Calculated properties

Compound, Space group, Theory, Volume per atom [Å3/atom], expt.
Na3MoCl6, P-31c, r²SCAN+U+rVV10, 24, "volume = 25.05 Å³/atom (293 K, diffraction)"